Simulation summary

We ran r²SCAN+rVV10 on BaAgZnBi<sub>2</sub> (space group I-4m2, tetragonal) and found that its unscreened intraband plasma energy is 3.72 eV, its minimum Drude plasma frequency over polarization directions is 3.14 eV, its position of the lowest plasmon resonance is 10.32 eV, its solar absorptance α<sub>s</sub> (opaque) is 52 %, its T<sub>lum</sub> (film thickness 10 nm) is 31 % and its hyperbolic window width is 0.00 eV.

When Pd5Pt2Cu4 (space group C2/m) is calculated with r2SCAN, the unscreened intraband plasma energy is 3.60 eV, the minimum Drude plasma frequency over polarization directions is 2.98 eV, the position of the lowest plasmon resonance is 23.53 eV, the plasmonic figure of merit −ε′/ε″ at 633 nm is 0.66, the solar absorptance α<sub>s</sub> (opaque) is 30 % and the T<sub>lum</sub> (film thickness 10 nm) is 24 %.

When CuAu<sub>2</sub>Zn<sub>4</sub> (space group R-3m, rhombohedral) is calculated with r2SCAN, the unscreened intraband plasma energy is 7.52 eV, the minimum Drude plasma frequency over polarization directions is 6.46 eV, the position of the lowest plasmon resonance is 10.70 eV, the plasmonic figure of merit −ε′/ε″ at 633 nm is 2.9, the solar absorptance α<sub>s</sub> (opaque) is 18 % and the T<sub>lum</sub> (film thickness 10 nm) is 40 %.

When Mg<sub>4</sub>HfPt<sub>5</sub> (space group P4/mmm, tetragonal) is calculated with r2SCAN, the unscreened intraband plasma energy is 5.94 eV, the minimum Drude plasma frequency over polarization directions is 5.68 eV, the position of the lowest plasmon resonance is 15.05 eV, the plasmonic figure of merit −ε′/ε″ at 633 nm is 1.1, the solar absorptance α<sub>s</sub> (opaque) is 27 % and the T<sub>lum</sub> (film thickness 10 nm) is 37 %.

We ran r2SCAN on EuRh<sub>3</sub>B<sub>2</sub> (space group P6/mmm, hexagonal) and found that its unscreened intraband plasma energy is 3.30 eV, its minimum Drude plasma frequency over polarization directions is 2.81 eV, its position of the lowest plasmon resonance is 12.95 eV, its plasmonic figure of merit −ε′/ε″ at 633 nm is 0.02, its solar absorptance α<sub>s</sub> (opaque) is 47 % and its T<sub>lum</sub> (film thickness 10 nm) is 27 %.

We ran r²SCAN+rVV10 on TaSe<sub>2</sub> (space group R-3m, rhombohedral) and found that its unscreened intraband plasma energy is 4.35 eV, its minimum Drude plasma frequency over polarization directions is 1.78 eV, its position of the lowest plasmon resonance is 20.61 eV, its plasmonic figure of merit −ε′/ε″ at 633 nm is 0.20 and its solar absorptance α<sub>s</sub> (opaque) is 54 %. As measured, TaSe2 (P63/mmc) has a plasma energy of 0.746 eV (along c, from the spectral weight below 2,000 cm⁻¹, by infrared reflectivity, on a single crystal).

We ran r2SCAN on TaCoIr2 (space group P4/mmm) and found that its unscreened intraband plasma energy is 4.16 eV, its minimum Drude plasma frequency over polarization directions is 3.94 eV, its position of the lowest plasmon resonance is 15.69 eV, its solar absorptance α<sub>s</sub> (opaque) is 42 %, its T<sub>lum</sub> (film thickness 10 nm) is 14 % and its hyperbolic window width is 0.00 eV.

When ScRh<sub>2</sub>Sn (space group I4/mmm, tetragonal) is calculated with r2SCAN, the unscreened intraband plasma energy is 4.80 eV, the minimum Drude plasma frequency over polarization directions is 2.55 eV, the position of the lowest plasmon resonance is 13.95 eV, the solar absorptance α<sub>s</sub> (opaque) is 47 %, the T<sub>lum</sub> (film thickness 10 nm) is 27 % and the hyperbolic window width is 0.12 eV.

When YAg4Zn2 (space group I4/mmm) is calculated with r2SCAN, the unscreened intraband plasma energy is 5.50 eV, the minimum Drude plasma frequency over polarization directions is 5.45 eV, the position of the lowest plasmon resonance is 9.78 eV, the plasmonic figure of merit −ε′/ε″ at 633 nm is 0.84, the solar absorptance α<sub>s</sub> (opaque) is 30 % and the T<sub>lum</sub> (film thickness 10 nm) is 32 %.

When ScZrSi (space group P4/nmm, tetragonal) is calculated with r2SCAN, the unscreened intraband plasma energy is 3.07 eV, the minimum Drude plasma frequency over polarization directions is 2.02 eV, the position of the lowest plasmon resonance is 15.81 eV, the solar absorptance α<sub>s</sub> (opaque) is 47 %, the T<sub>lum</sub> (film thickness 10 nm) is 20 % and the hyperbolic window width is 0.00 eV.

We ran r2SCAN on ScAu2Zn2 (space group I4/mmm) and found that its unscreened intraband plasma energy is 6.37 eV, its minimum Drude plasma frequency over polarization directions is 5.02 eV, its position of the lowest plasmon resonance is 10.60 eV, its plasmonic figure of merit −ε′/ε″ at 633 nm is 0.64, its solar absorptance α<sub>s</sub> (opaque) is 33 % and its T<sub>lum</sub> (film thickness 10 nm) is 32 %.

When La<sub>2</sub>Pd<sub>6</sub>As (space group C2/m, monoclinic) is calculated with r2SCAN, the unscreened intraband plasma energy is 2.87 eV, the minimum Drude plasma frequency over polarization directions is 2.60 eV, the position of the lowest plasmon resonance is 10.59 eV, the solar absorptance α<sub>s</sub> (opaque) is 47 %, the T<sub>lum</sub> (film thickness 10 nm) is 29 % and the hyperbolic window width is 0.00 eV.

When Y<sub>4</sub>Ir<sub>2</sub>Cu (space group R-3m, rhombohedral) is calculated with r2SCAN, the unscreened intraband plasma energy is 4.27 eV, the minimum Drude plasma frequency over polarization directions is 4.00 eV, the position of the lowest plasmon resonance is 11.96 eV, the plasmonic figure of merit −ε′/ε″ at 633 nm is 0.18, the solar absorptance α<sub>s</sub> (opaque) is 47 % and the T<sub>lum</sub> (film thickness 10 nm) is 37 %.

When AuSi<sub>2</sub>As<sub>4</sub> (space group I-42m, tetragonal) is calculated with r2SCAN, the unscreened intraband plasma energy is 3.33 eV, the minimum Drude plasma frequency over polarization directions is 2.06 eV, the position of the lowest plasmon resonance is 17.22 eV, the solar absorptance α<sub>s</sub> (opaque) is 57 %, the T<sub>lum</sub> (film thickness 10 nm) is 33 % and the hyperbolic window width is 0.00 eV.

When CaLaPd<sub>5</sub>P<sub>2</sub> (space group P4/mmm, tetragonal) is calculated with r2SCAN, the unscreened intraband plasma energy is 3.12 eV, the minimum Drude plasma frequency over polarization directions is 2.29 eV, the position of the lowest plasmon resonance is 12.68 eV, the plasmonic figure of merit −ε′/ε″ at 633 nm is 0.21, the solar absorptance α<sub>s</sub> (opaque) is 43 % and the T<sub>lum</sub> (film thickness 10 nm) is 27 %.

We ran r2SCAN on BaMgGaAl<sub>2</sub> (space group Imm2, orthorhombic) and found that its unscreened intraband plasma energy is 3.92 eV, its minimum Drude plasma frequency over polarization directions is 2.94 eV, its position of the lowest plasmon resonance is 11.53 eV, its solar absorptance α<sub>s</sub> (opaque) is 44 %, its T<sub>lum</sub> (film thickness 10 nm) is 20 % and its hyperbolic window width is 0.00 eV.

When Sc3AuN (space group C2/c) is calculated with r2SCAN, the unscreened intraband plasma energy is 2.86 eV, the minimum Drude plasma frequency over polarization directions is 2.72 eV, the position of the lowest plasmon resonance is 13.09 eV, the solar absorptance α<sub>s</sub> (opaque) is 57 %, the T<sub>lum</sub> (film thickness 10 nm) is 37 % and the hyperbolic window width is 0.00 eV.

We ran r²SCAN+rVV10 on AgTe2 (space group Pnnm) and found that its unscreened intraband plasma energy is 4.41 eV, its minimum Drude plasma frequency over polarization directions is 3.92 eV, its position of the lowest plasmon resonance is 13.99 eV, its solar absorptance α<sub>s</sub> (opaque) is 54 %, its T<sub>lum</sub> (film thickness 10 nm) is 40 % and its hyperbolic window width is 0.00 eV.

We ran r2SCAN on Ca<sub>3</sub>AgIn<sub>12</sub> (space group P4/mmm, tetragonal) and found that its unscreened intraband plasma energy is 6.16 eV, its minimum Drude plasma frequency over polarization directions is 5.20 eV, its position of the lowest plasmon resonance is 11.40 eV, its plasmonic figure of merit −ε′/ε″ at 633 nm is 1.6, its solar absorptance α<sub>s</sub> (opaque) is 17 % and its T<sub>lum</sub> (film thickness 10 nm) is 20 %.

We ran r2SCAN on Sc<sub>6</sub>AlAs<sub>2</sub>Se<sub>3</sub> (space group C2/m, monoclinic) and found that its unscreened intraband plasma energy is 3.15 eV, its minimum Drude plasma frequency over polarization directions is 2.94 eV, its position of the lowest plasmon resonance is 17.62 eV, its solar absorptance α<sub>s</sub> (opaque) is 57 %, its T<sub>lum</sub> (film thickness 10 nm) is 45 % and its hyperbolic window width is 0.00 eV.

When YAuZnIn (space group F-43m, cubic) is calculated with r2SCAN, the unscreened intraband plasma energy is 6.18 eV, the position of the lowest plasmon resonance is 12.56 eV, the threshold photon energy ħω_ib for interband absorption is 0.38 eV, the plasmonic figure of merit −ε′/ε″ at 633 nm is 0.77, the solar absorptance α<sub>s</sub> (opaque) is 34 % and the T<sub>lum</sub> (film thickness 10 nm) is 23 %.

We ran r²SCAN+rVV10 on SrLa2InO (space group P4/mmm) and found that its unscreened intraband plasma energy is 2.96 eV, its minimum Drude plasma frequency over polarization directions is 2.42 eV, its position of the lowest plasmon resonance is 11.94 eV, its plasmonic figure of merit −ε′/ε″ at 633 nm is 0.28, its solar absorptance α<sub>s</sub> (opaque) is 46 % and its T<sub>lum</sub> (film thickness 10 nm) is 32 %.

We ran r2SCAN on hexagonal Ni4LaSrSi2 (space group P-6m2, no. 187) and found that its unscreened intraband plasma energy is 5.15 eV, its minimum Drude plasma frequency over polarization directions is 2.05 eV, its position of the lowest plasmon resonance is 12.69 eV, its plasmonic figure of merit −ε′/ε″ at 633 nm is 0.14, its solar absorptance α<sub>s</sub> (opaque) is 42 % and its T<sub>lum</sub> (film thickness 10 nm) is 36 %.

When VPtB (space group Cmcm, orthorhombic) is calculated with r2SCAN, the unscreened intraband plasma energy is 5.09 eV, the minimum Drude plasma frequency over polarization directions is 2.93 eV, the position of the lowest plasmon resonance is 16.63 eV, the plasmonic figure of merit −ε′/ε″ at 633 nm is 0.04, the solar absorptance α<sub>s</sub> (opaque) is 36 % and the T<sub>lum</sub> (film thickness 10 nm) is 16 %.

When LuTiGe (space group P4/nmm) is calculated with r2SCAN, the unscreened intraband plasma energy is 2.84 eV, the minimum Drude plasma frequency over polarization directions is 1.64 eV, the position of the lowest plasmon resonance is 16.19 eV, the solar absorptance α<sub>s</sub> (opaque) is 52 %, the T<sub>lum</sub> (film thickness 10 nm) is 24 % and the hyperbolic window width is 0.00 eV.

We ran r2SCAN on BaY<sub>4</sub>Al<sub>5</sub> (space group P4/mmm, tetragonal) and found that its unscreened intraband plasma energy is 3.33 eV, its minimum Drude plasma frequency over polarization directions is 1.98 eV, its position of the lowest plasmon resonance is 12.33 eV, its plasmonic figure of merit −ε′/ε″ at 633 nm is 0.09, its solar absorptance α<sub>s</sub> (opaque) is 42 % and its T<sub>lum</sub> (film thickness 10 nm) is 19 %.

We ran r2SCAN on Zr<sub>2</sub>Rh (space group Cmcm, orthorhombic) and found that its unscreened intraband plasma energy is 4.12 eV, its minimum Drude plasma frequency over polarization directions is 2.64 eV, its position of the lowest plasmon resonance is 12.15 eV, its plasmonic figure of merit −ε′/ε″ at 633 nm is 0.31, its solar absorptance α<sub>s</sub> (opaque) is 37 % and its T<sub>lum</sub> (film thickness 10 nm) is 21 %.

We ran r2SCAN on La<sub>3</sub>Cu<sub>2</sub>Sn<sub>4</sub> (space group C2/m, monoclinic) and found that its unscreened intraband plasma energy is 2.53 eV, its minimum Drude plasma frequency over polarization directions is 1.65 eV, its position of the lowest plasmon resonance is 12.68 eV, its solar absorptance α<sub>s</sub> (opaque) is 50 %, its T<sub>lum</sub> (film thickness 10 nm) is 30 % and its hyperbolic window width is 0.00 eV.

We ran r2SCAN on Pt<sub>3</sub>Zn<sub>4</sub> (space group R-3m, rhombohedral) and found that its unscreened intraband plasma energy is 6.35 eV, its minimum Drude plasma frequency over polarization directions is 5.81 eV, its position of the lowest plasmon resonance is 13.41 eV, its plasmonic figure of merit −ε′/ε″ at 633 nm is 0.55, its solar absorptance α<sub>s</sub> (opaque) is 30 % and its T<sub>lum</sub> (film thickness 10 nm) is 30 %.

When Pd<sub>6</sub>In<sub>2</sub>H (space group Fm-3m, cubic) is calculated with r2SCAN, the unscreened intraband plasma energy is 4.34 eV, the plasmonic figure of merit −ε′/ε″ at 633 nm is 0.43, the solar absorptance α<sub>s</sub> (opaque) is 38 %, the T<sub>lum</sub> (film thickness 10 nm) is 20 % and the average interband ε₂ between 800 and 2500 nm is 25.

We ran r2SCAN on Ca<sub>3</sub>Cu<sub>2</sub>Si<sub>4</sub> (space group C2/m, monoclinic) and found that its unscreened intraband plasma energy is 3.62 eV, its minimum Drude plasma frequency over polarization directions is 2.14 eV, its position of the lowest plasmon resonance is 13.88 eV, its solar absorptance α<sub>s</sub> (opaque) is 56 %, its T<sub>lum</sub> (film thickness 10 nm) is 36 % and its hyperbolic window width is 0.00 eV.

When SrLaSe<sub>2</sub> (space group P4/mmm, tetragonal) is calculated with r²SCAN+rVV10, the unscreened intraband plasma energy is 4.10 eV, the minimum Drude plasma frequency over polarization directions is 3.91 eV, the position of the lowest plasmon resonance is 11.32 eV, the solar absorptance α<sub>s</sub> (opaque) is 62 %, the T<sub>lum</sub> (film thickness 10 nm) is 83 % and the hyperbolic window width is 0.00 eV.